First-principles data

Crystal	Symmetry	System	experimental value	Functional	Remark	Result
AlGa7Sb8	#216	p-type carriers	-	HSE06 + SOC	-	absolute Seebeck coefficient S(T = 600 K) at doping level N = 1e+18 cm⁻³ 488 μV K⁻¹; absolute Seebeck coefficient S(T = 600 K) at doping level N = 1e+19 cm⁻³ 294 μV K⁻¹; absolute Seebeck coefficient S(T = 600 K) at doping level N = 1e+20 cm⁻³ 128 μV K⁻¹
P2V	#12	-1.6% uniaxial strain parallel to [001]	-	PET-MAD-S 1.6 (machine-learned potential)	-	lowest ω_opt(Γ) (< 0 if imaginary) 208.3 cm⁻¹
C12H13NO2	P21	-	-	r²SCAN+rVV10	-	V/N 9 Å³ per atom
melt-quenched amorphous Al27.7Ti10.2O62	-	-	-	r²SCAN+rVV10	a learned potential made the glass	ρ 3.386 g/cm3; E 148.468 GPa; average cation coordination number 4.878; bond length (mean) 1.853 Å; formation energy per atom (E_form) -3.232 eV/atom
D88 Si3Ti5	-	-	volume 15.57 Å³/atom (diffraction)	DFT (r2SCAN)	-	V/N 15 Å³ per atom
K3NpF6	P21/c	-	-	r²SCAN+U	-	formation energy relative to the convex hull 55 meV/atom; mass density 3.96 g/cm3
Ge2PbSi5	#25	-	-	DFT-PBEsol	-	Voigt–Reuss–Hill shear modulus 44.92 GPa; modulus of elasticity (Hill average) 111.9 GPa; Poisson's ratio from the Hill-averaged bulk and shear moduli 0.246; polycrystalline longitudinal elastic wave velocity v_l 5.436 km/s; polycrystalline shear wave velocity 3.156 km/s; θ_D^el 368.3 K
GeO8SiSn2	#65	-	-	DFT-PBEsol	-	compression modulus 226 GPa
monolayer PdS2 contacted by NbS2	-	-	-	r²SCAN+rVV10 with HSE06 band edges	this method failed a lab check: a barrier's change between two contacts, against spectra	electron Schottky barrier 1.60 eV; hole Schottky barrier 0.640 eV
As4Se8Si	#216	As-site Sn, growth conditions most conducive to defect formation	-	r²SCAN+rVV10 with HSE06 band edges	-	defect formation energy at mid-gap 0.37 eV
CsS2SeSn	#2	-	-	r²SCAN+rVV10	-	formation energy relative to the convex hull 0.0 meV/atom; atomisation energy per atom 3.48 eV/atom; mass density 4.22 g/cm3; SOC-corrected formation energy -0.861 eV/atom
Sb3Sc3Zr2	#193	-	-	DFT (r2SCAN)	-	compression modulus 93 GPa